With GW (G0W0 from r2SCAN), we obtain for Al4InP3Sb2 (Imm2) a calculated band gap of 1.54 eV.
When MnO (manganosite, Fm-3m) is measured, the band gap is 3.6 eV. With r2SCAN+U, we obtain for MnO (Pm-3n, #223) a calculated band gap of 0.95 eV.
With HSE06, we obtain for PdAg (P-6m2, #187) a calculated band gap of 0.00 eV.
Measurements on Ga4SnS7 (Pc) find a band gap of 3.1 eV. Calculations on Ga4SnS7 (Pmn21) with HSE06 yield a calculated band gap of 3.60 eV.
With r2SCAN+SOC, we obtain for K3Ag3Sb2 (R-3m, #166) a calculated band gap of 1.34 eV.
With HSE06, we obtain for ordered InP0.5Sb0.5 (R3m, #160) a calculated band gap of 0.00 eV.
With HSE06, we obtain for C5H8NO3PS (P21/c, #14) a calculated band gap of 3.60 eV.
With HSE06, we obtain for AgSn2Br5 (C2/c, #15) a calculated band gap of 3.04 eV.
With HSE06, we obtain for Mg2HgCdSe4 (I-42m) a calculated band gap of 1.98 eV.
With HSE06, we obtain for a substitutionally disordered alloy of La0.5Gd1.5O3 (P-3m1, #164) a calculated band gap of 5.45 eV.
Calculations on Li2PoBr6 (P-31m, #162) with HSE06 yield a calculated band gap of 3.48 eV.
With r2SCAN, we obtain for Ca2B5 (C2/c) a calculated band gap of 0.00 eV.
With r2SCAN+U+rVV10, we obtain for TlPbFeBr5 (C2/c) a calculated band gap of 2.69 eV.
Calculations on ZrCuAl2 (P4/mmm, #123) with LDA yield a calculated band gap of 0.00 eV.
Calculations on Sc4Bi4Te3Se (I4mm) with r2SCAN yield a calculated band gap of 0.00 eV.
Calculations on Sn3PtS4Se4 (P3m1, #156) with DD-r2SCANH yield a calculated band gap of 1.84 eV.
With HSE06, we obtain for K2Mg2Si2O7 (P-31m, #162) a calculated band gap of 7.06 eV.
Calculations on ScPd2Sb (I4/mmm) with HSE06 yield a calculated band gap of 0.00 eV.
Calculations on HfAsN (P4/nmm, #129) with TPSS yield a calculated band gap of 0.00 eV.
Calculations on BaMnRhO6 (P312, #149) with HSE06 yield a calculated band gap of 1.02 eV.
With r2SCAN, we obtain for Sc2MgZrC (P4/mmm, #123) a calculated band gap of 0.00 eV.
With HSE06, we obtain for SbTe5 (P2/m, #10) ((001) in-plane biaxial strain of +3%) a calculated band gap of 0.00 eV.
With revTPSS, we obtain for SrIn2H2 (P-3m1, #164) a calculated band gap of 0.00 eV.
Calculations on TiAgPtAl (I-4m2) with r2SCAN yield a calculated band gap of 0.00 eV.